Computed values

Q: What does r²SCAN+rVV10 give for Cs4BeH6 (Cm)?
A: The V/N is 24 A^3/atom.

Task: estimate the DFT (r2SCAN) result for Ca$_6$Mg$_5$Al (Immm, no. 71).
Answer: V/N 30 A^3/atom

Q: What does DFT (r2SCAN) give for Hf$_2$CoZn (P4/mmm, no. 123)?
A: The V/N is 17 A^3/atom.

Task: estimate the optB88-vdW result for PtAu$_3$ (C2/m, no. 12).
Answer: V/N 17 A^3/atom

Q: What does DFT (r2SCAN) give for Bi$_2$GeSe$_5$ (Pnma, no. 62)?
A: The V/N is 28 A^3/atom.

Q: What does MACE-MPA-0 (machine-learned potential) give for Ir$_7$RhNi$_2$ (P3m1, no. 156) (+3% [0001] uniaxial strain)?
A: The V/N is 14 A^3/atom.

Task: estimate the DFT (r2SCAN) result for Sr2Ag6ZnGa (C2/m).
Answer: V/N 24 A^3/atom

Task: estimate the r²SCAN+rVV10 result for Cs$_2$YSb$_4$O$_{12}$F (R$\bar{3}$, no. 148).
Answer: V/N 17 A^3/atom

Q: What does DFT (PBEsol) give for HfTaF6 (Fm-3m) (remark: doubtful: a missing or small moment may come from starting with too little spin, or none)?
A: The V/N is 17 A^3/atom.

Task: estimate the DFT (r2SCAN) result for Rb$_2$NpO$_4$ (I4/mmm, no. 139).
Answer: V/N 19 A^3/atom

Task: estimate the MS0 result for InScCu$_4$ (F$\bar{4}$3m, no. 216).
Answer: V/N 14 A^3/atom

Task: estimate the r²SCAN+rVV10 result for TlLaSeS (R3m, no. 160).
Answer: V/N 30 A^3/atom

Task: estimate the DFT (r2SCAN) result for LaRu$_2$As$_2$ (P4/nmm, no. 129).
Answer: V/N 18 A^3/atom

Task: estimate the vdW-DF3-opt1 result for 2H-WS$_2$ (P6$_3$/mmc, no. 194) (biaxial ε$_∥$ = -1%, (0001) plane).
Answer: V/N 18 A^3/atom
Measurements on unstrained WS2 (P63/mmc) find a volume of 17.68 Å³/atom (diffraction).

Task: estimate the DFT (PBEsol) result for CdO (Fm-3m).
Answer: V/N 13 A^3/atom
Experimentally, it has a volume of 12.94 Å³/atom (diffraction).

Q: What does Stillinger-Weber (force field) give for ordered Cd$_{0.375}$Hg$_{0.25}$Zn$_{0.375}$S (P3m1, no. 156) (biaxial ε$_∥$ = -1%, (0001) plane)?
A: The V/N is 23 A^3/atom.

Q: What does optB88-vdW give for Ti$_2$CuGe (P4/mmm, no. 123) (biaxial ε$_∥$ = +0.5%, (001) plane)?
A: The V/N is 15 A^3/atom.

Q: What does hybrid DFT (HSE06) give for KNiO$_6$I (P312, no. 149)?
A: The V/N is 14 A^3/atom.

Q: What does DFT (r2SCAN) give for ordered VZr$_{0.5}$Ti$_{0.5}$N$_2$ (Cmmm, no. 65) (remark: not the ground state; doubtful)?
A: The V/N is 10 A^3/atom.

Q: What does PET-OMAD-S (machine-learned potential) give for Pd$_3$In (Pm$\bar{3}$m, no. 221) (-1% [001] uniaxial strain)?
A: The V/N is 16 A^3/atom.

Q: What does r²SCAN+U give for TlU(AsO$_4$)$_2$ (P$\bar{3}$m1, no. 164)?
A: The V/N is 18 A^3/atom.

Task: estimate the DFT (PBE) result for alpha-NiS.
Answer: V/N 13 A^3/atom
When it is measured, the volume is 13.71 Å³/atom (300 K, diffraction).

Task: estimate the hybrid DFT (HSE06) result for CdZn(NH$_2$)F$_3$ (Cmc2$_1$, no. 36).
Answer: V/N 13 A^3/atom

Q: What does DFT (r2SCAN) give for LiSc(CN$_2$)$_2$ (Pbcn, no. 60)?
A: The V/N is 11 A^3/atom.